Calculated properties

Crystal; Space group; Case; Theory; Remark; Result; measured
orthorhombic BaLa₂S₄; Cmcm; -; r2SCAN+rVV10; -; mean electron mass 0.67 electron masses; -
Cs3Sn2I2Br5; I4/mmm; -; r2SCAN+rVV10; -; "electron mass (in the ab plane) 0.18 m_e; electron mass (along c) 6.1 m_e"; -
orthorhombic TmPdZn; Pnma; -; r²SCAN; -; "quadrupole coupling size (Zn) 8.32 MHz; highest NQR line (Zn) 2.48 MHz"; -
tetragonal Y₂Ga₈Al; P4/mmm; -; r²SCAN; -; "permittivity at 633 nm (ε1) -20; permittivity at 633 nm (ε2) 30"; -
rhombohedral NaLiPd₂F₆; R3; -; r²SCAN; -; "nearest neighbours (Li–F) 2.00 Å; nearest neighbours (Pd–F) 2.15 Å; nearest neighbours (Na–F) 2.19 Å"; -
tetragonal PbZrN₂; I4̄2d; same cell size and shape as BaZrN₂; OFR2; -; computed smallest direct gap 0.970 eV; -
Ti4VO5; C2/m; double counting: fixed, bands: r2scan, kelvin: 600; r2SCAN+DMFT at 600 K with a fixed double counting; -; magnetic ions' share of the states at the poorer edge of the gap by DMFT, taken as 0 if there is no gap or a wide band sets it 0.00 %; -
trigonal ZrWMoO₈; P3m1; -; r2SCAN+rVV10 and r2SCAN; -; "electron Frohlich coupling 2.48; electron polaron binding 190 meV; electron polaron mass 1.8 m_e; hole Frohlich coupling 5.38; hole polaron binding 434 meV; mean longitudinal polar phonon 74 meV"; -
monoclinic Ag₂NiCr₂S₆; C2/m; -; r²SCAN; -; "energy above hull 65 meV/atom; cohesive energy 3.78 eV/atom; density 4.41 g/cm³"; -
CuInSe₂(110) (I4̄2d) deposited on Te₃SeO₈(001) (P1̄); -; -; r2SCAN+rVV10 with HSE06 band edges; -; "valence offset (film less substrate) 2.43 eV; conduction offset (film less substrate) -0.740 eV"; -
cubic Hf₆Pd₇Al₁₆; Fm3̄m; -; r²SCAN; -; bulk modulus 143 GPa; -
rhombohedral TiSb₃S₈; R3̄m; -; r2SCAN+rVV10; metallic, and in good metals electrons carry most of the heat; "bulk over shear modulus 1.62; longitudinal sound speed 4.06 km/s; transverse sound speed 2.36 km/s; mean sound speed 2.62 km/s; Debye temperature 275 K; minimum lattice thermal conductivity 0.61 W/(m K)"; -
tetragonal BaTaP; P4/nmm; -; r2SCAN+rVV10; -; resistivity times mean free path along worst axis 100 ×10⁻¹⁶ Ω m²; -
monoclinic SmMoO₄Cl; C2/m; -; r²SCAN; 4f levels left out; computed least direct gap 3.41 eV; -
monoclinic Ca₄FeGa₃O₁₀; P2₁/c; -; r²SCAN; -; "Neel temperature 51 K; mean field temperature 114 K; Curie Weiss temperature -108 K; magnon bandwidth 12 meV; fastest magnon speed 7.2 km/s"; -
orthorhombic CaNi₂Al₅; Immm; -; r²SCAN; -; "absorption of a small sphere in water (400 to 700 nm) 14 μm²/μm³; absorption of a small sphere in water (700 to 1350 nm) 6.1 μm²/μm³"; -
tetragonal Sr₂MnNi₃Ge₄; P4̄m2; -; r²SCAN; -; states at the Fermi level 0.50 per eV per atom; -
Sr3Sn2Ge2; Immm; -; r²SCAN; -; "field gradient Vzz (Sn) -19.0 ×10²¹ V/m²; field gradient's asymmetry (Sn) 0.17; field gradient Vzz (Ge) -10.7 ×10²¹ V/m²; field gradient's asymmetry (Ge) 0.02; quadrupole coupling size (Ge) 50.7 MHz; highest NQR line (Ge) 8.45 MHz"; -
orthorhombic C₄H₇ClN₂Na₂O₄S; Imma; sulfur vacancy (V_S), host decomposition products as atomic reservoirs; r2SCAN+rVV10 with HSE06 band edges; -; "formation energy with Fermi level at valence band top (charge +1) 1.76 eV; formation energy with Fermi level at valence band top (charge 0) 1.79 eV; formation energy with Fermi level at valence band top (charge -2) 9.69 eV"; -
tetragonal SiSe₂; I4̄2d; -; PET-OMAD-S+D3(BJ) (machine-learned potential); doubtful: it relaxed to a cell whose proportions differ from the given one's by over 8%; volume 23.2 Å³ per atom; SiSe2 (Ibam): volume = 28.28 Å³/atom (diffraction)
cubic Ga₂O₃; Ia3̄; -; r²SCAN; -; "shear modulus 95 GPa; Young's modulus 249 GPa"; Ga2O3 (C2/m): shear modulus = 79.9 GPa (single crystal, resonant ultrasound spectroscopy), Young's modulus = 209.3 GPa (single crystal, resonant ultrasound spectroscopy)
ScPd2Au; Pmmn; (102) surface; r2SCAN+rVV10; -; surface energy 1.74 J/m²; -
V6BC3; P21/m; -; r²SCAN; -; states at the Fermi level 0.52 per eV per atom; -
tetragonal Hg₂₄Zn₇NbSe₃₂; I4̄2m; -; r2SCAN+rVV10; -; "shear modulus 15 GPa; Young's modulus 40 GPa"; -